Calculated properties

SbSBr in Pnma by r2SCAN => unit-cell parameter b 3.976 Å; vs experiment: a = 8.178, b = 3.934, c = 9.7 Å (diffraction, on the paper's own axes)
C$_{3}$FN in P2$_{1}$/m by HSE06+D3 (remark: doubtful: two programs disagree under rVV10) => unit-cell parameter b 5.959 Å, unit-cell edge length c 6.282 Å, lattice parameter β (conventional cell) 95.23 deg